TiW3 (P4/mmm, tetragonal)
functional: r²SCAN
D_calc: 15.71 g/cm^3
atomisation energy per atom: 7.17 eV/atom
DOS at the Fermi level: 0.67 per eV per atom

LaW3O9 (P4/mmm, tetragonal)
functional: r2SCAN, from the Fermi surface
mean intraband plasma frequency: 3.66 eV

ZrMoN2 (P-6m2, hexagonal)
functional: MACE-MPA-0 (machine-learned potential)
remark: doubtful: it relaxed to a cell whose proportions differ from the given one's by over 8%; without LO-TO splitting
maximum zone-center phonon frequency (no LO-TO splitting): 461 cm-1

BiZrSbS5 (Cm)
functional: r2SCAN, of the electrons alone
birefringence magnitude: 1.091
refractive index n: 3.220

ZrCoP (Pnma, orthorhombic), double counting: fixed, kelvin: 600
functional: PBEsol+DMFT at 600 K with a fixed double counting, paramagnetic
paramagnetic DMFT band gap: 0.0 eV
DFT+DMFT mass enhancement factor: 1.2
Sommerfeld parameter γ per f.u. in dynamical mean-field theory (DMFT): 0.90 mJ/(mol K²)
maximum persistent local magnetic moment along one axis in the paramagnetic state (DMFT): 0.1 μ_B
maximum instantaneous local moment along a single axis (DMFT): 1.39 μ_B

CuNb3Se6 (P6322, hexagonal)
functional: r2SCAN+rVV10
D_calc: 6.77 g/cm^3
energy relative to competing phases: 12 meV atom⁻¹
atomisation energy per atom: 4.97 eV/atom
DOS at the Fermi level: 0.66 per eV per atom

elemental gallium-I, under an applied pressure of 5 GPa
functional: r²SCAN
wavenumber of the lowest-lying optical phonon at the Brillouin zone centre (negative if imaginary): 77.13 cm-1

melilite-type Sr2MgGe2O7
functional: r²SCAN
D_calc: 4.27 g/cm^3
energy relative to competing phases: -10 meV atom⁻¹
atomisation energy per atom: 5.36 eV/atom

ThSc3As4 (Pm-3m), Sn substituting for As (next to 6 Sc), 12.5% Sn
functional: GGA-PBEsol
average DOS within approximately ±0.4 eV of the Fermi level: 0.313 states/eV per atom

ScSn2NbO6 (P-31c, trigonal)
functional: HSE
theoretical lowest direct bandgap: 2.86 eV

Pb4ZnTe5 (P3m1, trigonal)
functional: r2SCAN with spin-orbit coupling
r²SCAN band gap including spin–orbit coupling: 0.57 eV

BaIBr (Pnma)
functional: r²SCAN
D_calc: 5.02 g/cm^3
energy relative to competing phases: -41 meV atom⁻¹
atomisation energy per atom: 3.90 eV/atom
experimental value: BaIBr (Pnma): density = 5.2 g/cm³ (single crystal, Eu-doped)

Ru3Ni (Pmmm), (110) surface, 8.6 Å film
functional: GGA-PBEsol
work function φ: 5.2 eV

HfSSe (P3m1, trigonal), two-dimensional crystal, 4-layer slab
functional: PBE+D3(BJ)
cleaving energy: 0.4 J m⁻²

Hg3Se2Cl2 (I213)
functional: r2SCAN+rVV10
atomic volume: 27 Å³/atom
experimental value: volume = 26.56 Å³/atom (diffraction)

Cs3Co2(ClO4)Cl6 (Cmm2)
functional: r2SCAN+U+rVV10
magnetic moment per atom: 0.0 Bohr magnetons per atom

GaGe2Sb (Pmn21, orthorhombic)
functional: r²SCAN
atomic volume: 26 Å³/atom

Hf2CN (R-3m, rhombohedral)
functional: GGA-PBEsol
atomic volume: 12 Å³/atom

La3CuCl3 (Pm-3m)
functional: r²SCAN
atomic volume: 30 Å³/atom

SrPb2NiO6 (R3, rhombohedral)
functional: r2SCAN+U
magnetic moment per atom: 0.0 Bohr magnetons per atom

MoAs2 (C2/m), started as C2/m
functional: PET-OMat-S (machine-learned potential)
atomic volume: 17 Å³/atom
experimental value: MoAs2 (C2): volume = 16.77 Å³/atom (diffraction)

lithium boronitride (Li3BN2) (P42/mnm, tetragonal), germanium-for-boron substitution (Ge_B), 1/4 substitution
functional: PET-OMat-S (machine-learned potential)
substitution energy: 4.3 eV

orthorhombic germanium(II) sulfide
functional: GGA-PBEsol
ΔHf: -0.3 eV/atom
experimental value: formation enthalpy = -69 kJ/mol (orthorhombic)

MgCuP (Pnma, orthorhombic)
functional: r2SCAN+rVV10
theoretical lowest direct bandgap: 1.07 eV